At the DD-RSH-CAM level, the Vac_S defect in orthorhombic InGaS₃ (space group Cmc2₁) (Wyckoff position 4a (0, 0.06, 0.71)) (remark: further charges may be stable) shows a transition level above valence band (+2/0) of 1.98 eV, a transition level below conduction band (+2/0) of 1.27 eV, a transition level above valence band (0/-2) of 2.99 eV and a transition level below conduction band (0/-2) of 0.25 eV.
At the r2SCAN+D4 level, monoclinic V₂O₂(OH)₃ (space group Cm) shows an exfoliation energy of 72.8 meV/Å².
According to r2SCAN+rVV10, Y₂C₃(100) (I4̄3d) deposited on SnO(001) (P4/nmm) has a shortest distance across of 3.11 Å and an interface dipole of -0.95 eV.
According to DFT (LDA), tetragonal MgCdGe₂Bi₄ (space group I4̄) has a formation energy of 0.13 eV per atom.
At the DFT (r2SCAN) level, triclinic CaMgP₂O₇ (space group P1̄) (600 K) shows a lattice thermal conductivity within one 100 nm grain (a) of 1.5 W/(m K), a lattice thermal conductivity within one 100 nm grain (b) of 1.8 W/(m K) and a lattice thermal conductivity within one 100 nm grain (c) of 1.4 W/(m K).
According to DFT (r2SCAN), monoclinic Cu₂Mn₃O₈ (space group C2/m) has a density of 5.37 g/cm³, an energy above competing phases of 17 meV/atom and a cohesive energy of 4.70 eV/atom. As measured, it has a density of 5.23 g/cm³ (monoclinic, single crystal, directly measured density, not X-ray).
According to DFT (r2SCAN), Mg2Co3Sn (space group R-3m) has a log moment slope with log volume of 0.57 and a hydrostatic bulk modulus of 104 GPa.
According to DFT (r2SCAN), Ce2US5 (space group Pnma) has an electron mass (along b) of 0.56 m_e, an electron mass (along a) of 1.1 m_e and an electron mass (along c) of 1.2 m_e.
According to DFT (r2SCAN), rhombohedral La₅Zr₃N₈ (space group R3̄m) has a mean Bader basin volume (La) of 19.1 Å³, a mean Bader basin volume (Zr) of 12.1 Å³ and a mean Bader basin volume (N) of 14.6 Å³.
At the DFT (r2SCAN) level, hexagonal V₄AuC₂As (space group P6̄m2) shows a mean interband ε2 from 800 to 2500 nm of 49.
According to r2SCAN+SOC, mobile holes (h⁺) in MgAgAs-type LuNiSb (remark: The undoped crystal's own electrons and holes change the coefficient by 10 μV/K or more up to 10¹⁸ per cm³ at 300 K, up to 10¹⁹ at 600 K and up to 10²⁰ at 900 K, and the second set's often at heavier doping and lower temperature too. Those values hang on the gap, and on giving electrons and holes the same relaxation time. HSE06 gives these bands a gap of 0.31 eV) has a highest power factor over relaxation time (300 K) of 10 ×10¹⁰ W/(m K² s), a highest power factor over relaxation time (600 K) of 27 ×10¹⁰ W/(m K² s) and a highest power factor over relaxation time (900 K) of 46 ×10¹⁰ W/(m K² s).
According to rVV10, A15 V3Ir (space group Pm-3n) has a lattice constant a of 4.810 Å. Measurements on it find a = 4.788 Å (experimental value quoted from ICSD 104591).
At the DFT (PBEsol) level, monoclinic Ti₃Se₄ (space group C2/m) (4 GPa) shows a longest distance from Ti to its first shell of neighbours of 2.663 Å and a change in volume of -4.232 %.
According to r2SCAN with HSE06 band edges, interstitial O in Ba5SrO6 (space group C2/m) (remark: further charges may be stable) has a transition level above valence band (0/-2) of 2.21 eV and a transition level below conduction band (0/-2) of 1.27 eV.
According to DFT (r2SCAN), tetragonal FeSi₂ has a formation energy of -0.21 eV per atom. Measurements on it find a formation enthalpy of -77.8 kJ/mol (tetragonal).
At the Ziman's formula (on r2SCAN's electron-phonon coupling, with PBEsol's spin-orbit correction) level, tetragonal La₂AsTe (space group P4/mmm) (spin-orbit: if heavy) shows a rise of the phonon-limited resistivity with temperature at 300 K in r2SCAN, with any correction for spin-orbit coupling of 0.349 % per K.